First-principles data

Formula, Space group, System, Theory, Average volume per atom [Å³/atom], experimental value
hcp Ca, -, started as hcp, MEAM (force field), 43.5, "Ca (Fm-3m): volume 43.93 Å³/atom (298 K, diffraction)"
Hg3GeSeS4, #1, -, DFT (r2SCAN), 25.6, -
NaAsCO, R3m, -, DFT (LDA), 25.7, -
NiFe2TiO6, Pc, -, r2SCAN+U, 10.2, -
half-Heusler BiNiSc, -, -, PET-OMat-S (machine-learned potential), 20.3, -
In7Pt2Sm, #139, -, DFT (r2SCAN), 23.1, -
rock-salt HfC, #225, -1.5% uniaxial strain along [001], DFT (PBE), 12.4, -
Fe4Ti3Ge4, #71, -, DFT (r2SCAN), 14.4, -
TaTiC2, P4/mmm, -, DFT (PBE), 10.6, -
NaNGeO, #160, -, MACE-MPA-0 (machine-learned potential), 20.6, -
AlGaCa, #187, -, DFT (r2SCAN), 22.8, -
zinc-blende BeO, -, -, TPSS, 7.0, BeO (P63mc): volume 6.90 Å³/atom (diffraction)
3C-SiC, -, -, DFT (r2SCAN), 10.4, volume 10.35 Å³/atom (diffraction)
Fe3Mn3Si2, #229, -, DFT (PBE), 11.5, -
Co2Ta3B4, #12, -, DFT (PBE), 10.4, -
CsCl-type AlIr, -, -, RPBE, 13.9, -
perovskite TiFeO3, #62, -, r2SCAN+U, 10.1, TiFeO3 (R-3): volume 10.53 Å³/atom (diffraction)
zinc-blende AlAs, F-43m, -, revPBE, 23.8, volume 22.67 Å³/atom (diffraction)
fluorite CdF2, Fm-3m, +0.8% biaxial strain in the (001) plane, AM05, 13.4, unstrained CdF2 (Fm-3m): volume 13.03 Å³/atom (diffraction)
Na4SiSe4, P42/nmc, -, r2SCAN+rVV10, 29.6, "Na4SiSe4 (Pnma): volume 25.83 Å³/atom (294 K, diffraction)"
BaMg2Sb2, P-3m1, -, PBEsol+D3(BJ), 30.2, volume 31.92 Å³/atom (diffraction)
MgKAs, #129, -, DFT (PBE), 27.4, -
VP2O7, #14, -, PBE+U, 11.0, VP2O7 (P21): volume 12.38 Å³/atom (diffraction)
K2Sn2Se5, C2/c, -, r2SCAN+rVV10, 29.6, -